DFT results

Compound; Space group; Functional; Remark; Result; lab value
tetragonal LiBeAs; P4/nmm; r2SCAN; -; "lattice thermal conductivity along a at 300 K by the Boltzmann equation in r2SCAN 9.98 W/(m K); lattice thermal conductivity along b at 300 K by the Boltzmann equation in r2SCAN 9.98 W/(m K); lattice thermal conductivity along c at 300 K by the Boltzmann equation in r2SCAN 4.65 W/(m K); free path beyond which half of the heat is carried at 300 K by the Boltzmann equation in r2SCAN 17.9 nm; mean lattice thermal conductivity with one isotope of each element at 300 K by the Boltzmann equation in r2SCAN 8.23 W/(m K); share of the heat-carrying phonons' scattering that is by four-phonon collisions at 300 K by the Boltzmann equation in r2SCAN 9.4 %"; -
tetragonal BeSiP2; I-42d; r2SCAN; -; "lattice thermal conductivity along a at 300 K by the Boltzmann equation in r2SCAN 124.01 W/(m K); lattice thermal conductivity along b at 300 K by the Boltzmann equation in r2SCAN 124.01 W/(m K); lattice thermal conductivity along c at 300 K by the Boltzmann equation in r2SCAN 131.52 W/(m K); free path beyond which half of the heat is carried at 300 K by the Boltzmann equation in r2SCAN 641.1 nm; mean lattice thermal conductivity with one isotope of each element at 300 K by the Boltzmann equation in r2SCAN 128.82 W/(m K); share of the heat-carrying phonons' scattering that is by four-phonon collisions in r2SCAN at 300 K 5.13 %"; -
orthorhombic La2AlTe; Cmcm; r2SCAN; "without scattering by electrons or spins; metallic, and in good metals electrons carry most of the heat; the lattice part leaves out scattering by electrons, so may be too high"; "lattice thermal conductivity along a at 300 K by the Boltzmann equation in r2SCAN 10.10 W/(m K); lattice thermal conductivity along b at 300 K by the Boltzmann equation in r2SCAN 2.89 W/(m K); lattice thermal conductivity along c at 300 K by the Boltzmann equation in r2SCAN 9.45 W/(m K); mean lattice thermal conductivity with one isotope of each element at 300 K by the Boltzmann equation in r2SCAN 7.57 W/(m K); lattice thermal conductivity in its best direction at 300 K by the Boltzmann equation in r2SCAN 10.10 W/(m K)"; -
orthorhombic CsSmCdSe3; Cmcm; r2SCAN+rVV10; -; "lattice thermal conductivity along a at 300 K by the Boltzmann equation in r2SCAN 1.88 W/(m K); lattice thermal conductivity along b at 300 K by the Boltzmann equation in r2SCAN 0.57 W/(m K); lattice thermal conductivity along c at 300 K by the Boltzmann equation in r2SCAN 1.22 W/(m K); free path beyond which half of the heat is carried at 300 K by the Boltzmann equation in r2SCAN 11.8 nm; mean lattice thermal conductivity with one isotope of each element at 300 K by the Boltzmann equation in r2SCAN 1.24 W/(m K); share of the heat-carrying phonons' scattering that is by four-phonon collisions at 300 K by the Boltzmann equation in r2SCAN 16.0 %"; -
orthorhombic AlSbO4; Pbcn; r2SCAN; -; "lattice thermal conductivity along a at 300 K by the Boltzmann equation in r2SCAN 38.99 W/(m K); lattice thermal conductivity along b at 300 K by the Boltzmann equation in r2SCAN 23.36 W/(m K); lattice thermal conductivity along c at 300 K by the Boltzmann equation in r2SCAN 32.06 W/(m K); free path beyond which half of the heat is carried at 300 K by the Boltzmann equation in r2SCAN 103.6 nm; mean lattice thermal conductivity with one isotope of each element at 300 K by the Boltzmann equation in r2SCAN 31.91 W/(m K); share of the heat-carrying phonons' scattering that is by four-phonon collisions at 300 K by the Boltzmann equation in r2SCAN 1.5 %"; -
antiperovskite Mg3SbN; -; r2SCAN; -; "lattice thermal conductivity along a at 300 K by the Boltzmann equation in r2SCAN 8.80 W/(m K); lattice thermal conductivity along b at 300 K by the Boltzmann equation in r2SCAN 8.80 W/(m K); lattice thermal conductivity along c at 300 K by the Boltzmann equation in r2SCAN 8.80 W/(m K); free path beyond which half of the heat is carried at 300 K by the Boltzmann equation in r2SCAN 22.3 nm; mean lattice thermal conductivity with one isotope of each element at 300 K by the Boltzmann equation in r2SCAN 9.05 W/(m K); share of the heat-carrying phonons' scattering that is by four-phonon collisions at 300 K by the Boltzmann equation in r2SCAN 9.3 %"; -
Zn2TeS; R3m; r2SCAN+rVV10; -; "lattice thermal conductivity along a at 300 K by the Boltzmann equation in r2SCAN 10.72 W/(m K); lattice thermal conductivity along b at 300 K by the Boltzmann equation in r2SCAN 10.72 W/(m K); lattice thermal conductivity along c at 300 K by the Boltzmann equation in r2SCAN 9.47 W/(m K); free path beyond which half of the heat is carried at 300 K by the Boltzmann equation in r2SCAN 98.7 nm; mean lattice thermal conductivity with one isotope of each element at 300 K by the Boltzmann equation in r2SCAN 10.74 W/(m K); share of the heat-carrying phonons' scattering that is by four-phonon collisions at 300 K by the Boltzmann equation in r2SCAN 16.4 %"; -
monoclinic Mn3OF5; C2/m; r2SCAN; without scattering by spins; "lattice thermal conductivity along a at 300 K by the Boltzmann equation in r2SCAN 4.51 W/(m K); lattice thermal conductivity along b at 300 K by the Boltzmann equation in r2SCAN 3.87 W/(m K); lattice thermal conductivity along c at 300 K by the Boltzmann equation in r2SCAN 3.87 W/(m K); mean lattice thermal conductivity with one isotope of each element at 300 K by the Boltzmann equation in r2SCAN 4.23 W/(m K); lattice thermal conductivity in its best direction at 300 K by the Boltzmann equation in r2SCAN 5.09 W/(m K)"; -
monoclinic NaCdSbS3; C2/c; r2SCAN; -; "lattice thermal conductivity along a at 300 K by the Boltzmann equation in r2SCAN 1.15 W/(m K); lattice thermal conductivity along b at 300 K by the Boltzmann equation in r2SCAN 0.97 W/(m K); lattice thermal conductivity along c at 300 K by the Boltzmann equation in r2SCAN 0.78 W/(m K); free path beyond which half of the heat is carried at 300 K by the Boltzmann equation in r2SCAN 19.6 nm; mean lattice thermal conductivity with one isotope of each element at 300 K by the Boltzmann equation in r2SCAN 0.97 W/(m K); share of the heat-carrying phonons' scattering that is by four-phonon collisions at 300 K by the Boltzmann equation in r2SCAN 15.9 %"; -
NiSnO3; R-3; r2SCAN; without scattering by spins; "lattice thermal conductivity along a at 300 K by the Boltzmann equation in r2SCAN 13.16 W/(m K); lattice thermal conductivity along b at 300 K by the Boltzmann equation in r2SCAN 13.16 W/(m K); lattice thermal conductivity along c at 300 K by the Boltzmann equation in r2SCAN 14.35 W/(m K); mean lattice thermal conductivity with one isotope of each element at 300 K by the Boltzmann equation in r2SCAN 13.85 W/(m K); lattice thermal conductivity in its best direction at 300 K by the Boltzmann equation in r2SCAN 14.35 W/(m K)"; -
calcite-type ScBO3; R-3c; r2SCAN; -; "lattice thermal conductivity along a at 300 K by the Boltzmann equation in r2SCAN 18.34 W/(m K); lattice thermal conductivity along b at 300 K by the Boltzmann equation in r2SCAN 18.34 W/(m K); lattice thermal conductivity along c at 300 K by the Boltzmann equation in r2SCAN 17.13 W/(m K); free path beyond which half of the heat is carried at 300 K by the Boltzmann equation in r2SCAN 33.0 nm; mean lattice thermal conductivity with one isotope of each element at 300 K by the Boltzmann equation in r2SCAN 18.13 W/(m K); share of the heat-carrying phonons' scattering that is by four-phonon collisions at 300 K by the Boltzmann equation in r2SCAN 4.7 %"; thermal conductivity = 23 W/(m K) (along c, 300 K, absolute steady-state longitudinal heat flow)
monoclinic Cu2ZnGeSeS3; Cm; r2SCAN; -; "lattice thermal conductivity along a at 300 K by the Boltzmann equation in r2SCAN 7.85 W/(m K); lattice thermal conductivity along b at 300 K by the Boltzmann equation in r2SCAN 6.84 W/(m K); lattice thermal conductivity along c at 300 K by the Boltzmann equation in r2SCAN 7.05 W/(m K); free path beyond which half of the heat is carried at 300 K by the Boltzmann equation in r2SCAN 203.0 nm; mean lattice thermal conductivity with one isotope of each element at 300 K by the Boltzmann equation in r2SCAN 7.22 W/(m K); share of the heat-carrying phonons' scattering that is by four-phonon collisions at 300 K by the Boltzmann equation in r2SCAN 13.1 %"; -
Nd3GaO6; Cmc21; r2SCAN; -; "lattice thermal conductivity along a at 300 K by the Boltzmann equation in r2SCAN 4.41 W/(m K); lattice thermal conductivity along b at 300 K by the Boltzmann equation in r2SCAN 3.77 W/(m K); lattice thermal conductivity along c at 300 K by the Boltzmann equation in r2SCAN 5.84 W/(m K); free path beyond which half of the heat is carried at 300 K by the Boltzmann equation in r2SCAN 63.7 nm; mean lattice thermal conductivity with one isotope of each element at 300 K by the Boltzmann equation in r2SCAN 4.71 W/(m K); share of the heat-carrying phonons' scattering that is by four-phonon collisions at 300 K by the Boltzmann equation in r2SCAN 5.0 %"; -
monoclinic Cu2HgSiSe3S; Cm; r2SCAN; -; "lattice thermal conductivity along a at 300 K by the Boltzmann equation in r2SCAN 1.43 W/(m K); lattice thermal conductivity along b at 300 K by the Boltzmann equation in r2SCAN 1.37 W/(m K); lattice thermal conductivity along c at 300 K by the Boltzmann equation in r2SCAN 1.20 W/(m K); free path beyond which half of the heat is carried at 300 K by the Boltzmann equation in r2SCAN 56.9 nm; mean lattice thermal conductivity with one isotope of each element at 300 K by the Boltzmann equation in r2SCAN 1.31 W/(m K); share of the heat-carrying phonons' scattering that is by four-phonon collisions at 300 K by the Boltzmann equation in r2SCAN 23.4 %"; -
cubic La3In2Ga3O12; Ia-3d; r2SCAN; -; "lattice thermal conductivity along a at 300 K by the Boltzmann equation in r2SCAN 7.59 W/(m K); lattice thermal conductivity along b at 300 K by the Boltzmann equation in r2SCAN 7.59 W/(m K); lattice thermal conductivity along c at 300 K by the Boltzmann equation in r2SCAN 7.59 W/(m K); free path beyond which half of the heat is carried at 300 K by the Boltzmann equation in r2SCAN 129.2 nm; mean lattice thermal conductivity with one isotope of each element at 300 K by the Boltzmann equation in r2SCAN 7.63 W/(m K); share of the heat-carrying phonons' scattering that is by four-phonon collisions at 300 K by the Boltzmann equation in r2SCAN 3.3 %"; -
CaGeO3 wollastonite; -; r2SCAN; -; "lattice thermal conductivity along a at 300 K by the Boltzmann equation in r2SCAN 2.88 W/(m K); lattice thermal conductivity along b at 300 K by the Boltzmann equation in r2SCAN 2.74 W/(m K); lattice thermal conductivity along c at 300 K by the Boltzmann equation in r2SCAN 2.37 W/(m K); free path beyond which half of the heat is carried at 300 K by the Boltzmann equation in r2SCAN 42.2 nm; mean lattice thermal conductivity with one isotope of each element at 300 K by the Boltzmann equation in r2SCAN 2.68 W/(m K); share of the heat-carrying phonons' scattering that is by four-phonon collisions at 300 K by the Boltzmann equation in r2SCAN 17.5 %"; -